First-principles data

Task: estimate the PET-OMAD-S (machine-learned potential) result for lanthanum aluminum germanide (LaAlGe) (space group I41md).
Answer: cell volume per atom 22.9 Å³/atom
When LaAlGe (I41md) is measured, the volume is 23.23 Å³/atom (diffraction).

Q: What does r2SCAN+U give for NaVWCl6 (space group P312)?
A: The cell volume per atom is 24.0 Å³/atom.